ordered TlBr₀.₈Cl₀.₂ (space group Immm) by r2SCAN+rVV10 → Bader partial charge averaged over Tl sites 0.68 e, Bader partial charge averaged over Br sites -0.67 e, Bader partial charge averaged over Cl sites -0.73 e
MoN₂Sc (space group P6₃/mmc) by r2SCAN → mean atomic volume 10.4 Å3/atom
La3NTe3 (space group C2/m) by r2SCAN and r2SCAN+rVV10 → static dielectric constant ε_0 23.1
4H-SiC (space group P63mc), -0.5% biaxial strain in the (11-20) plane by PBEsol → softest optical mode frequency at q = 0 (negative if unstable) 187.4 cm^-1, mean phonon thermal conductivity κ_ph at a temperature of 300 K 439.5 W/mK, κ_ph(300 K) perpendicular to the c axis 470.5 W/mK, c-axis phonon thermal conductivity κ_ph at room temperature 377.5 W/mK, average lattice thermal conductivity of the isotopically pure crystal at room temperature 496.3 W/mK; vs expt.: SiC (4H, P63mc): thermal conductivity 4.8 W/(cm K) (single crystal, 5e+15 carriers per cm³, in the basal plane, 298 K, n-type, steady-state temperature difference); unstrained SiC (4H, P63mc): thermal conductivity 4.9 W/(cm K) (300 K), thermal conductivity 345 W/(m K) (single crystal, along c, 300 K, semi-insulating)
HgSnS (space group P3m1) by r2SCAN and r2SCAN+rVV10 → static dielectric constant ε_0 12.6
Ba₂BiO₆Os (space group R3̄) by HISS (remark: not the ground state) → softest optical mode frequency at q = 0 (negative if unstable) 33.59 cm^-1
AgGaSe2 (space group P-4m2) by HSE06+D3 → mean atomic volume 23.9 Å3/atom; vs expt.: AgGaSe2 (I-42d): volume 24.42 Å³/atom (diffraction)
amorphous Nb₁₂.₉Hf₉.₇La₆.₅Ti₃.₂O₆₇.₇ by r2SCAN+rVV10 (remark: a learned potential made the glass; this method failed its lab check; its conductivities tend to be low) → AF thermal conductivity at 100 K 0.385 W/mK, AF thermal conductivity at 150 K 0.527 W/mK, AF thermal conductivity at 200 K 0.632 W/mK, AF thermal conductivity at 250 K 0.709 W/mK, AF thermal conductivity at 400 K 0.837 W/mK, AF thermal conductivity at 500 K 0.877 W/mK
Hf₂PPt (space group P2₁/m) by r2SCAN → optical absorption per unit volume of a small spherical particle in water between 400 and 700 nm 13 μm²/μm³, optical absorption per unit volume of a small spherical particle in water between 700 and 1350 nm 5.9 μm²/μm³
Co₃Ni₄RuSi₄ (space group Cc) by r2SCAN → total energy with respect to the Pm-ordered phase 36.10 meV atom⁻¹
H₂InK (space group Cmcm) by PBEsol → calculated energy band gap 1.14 eV
Si0.96875Sn0.03125/Si0.75Ge0.25 on Si0.25Ge0.75(001) by HSE06 + SOC → barrier height for electrons going from Si₀.₉₆₈₇₅Sn₀.₀₃₁₂₅ to Si₀.₇₅Ge₀.₂₅ 0.127 eV, barrier height for holes going from Si₀.₉₆₈₇₅Sn₀.₀₃₁₂₅ to Si₀.₇₅Ge₀.₂₅ -0.082 eV, calculated energy gap of Si₀.₉₆₈₇₅Sn₀.₀₃₁₂₅ 0.659 eV, calculated energy gap of Si₀.₇₅Ge₀.₂₅ 0.704 eV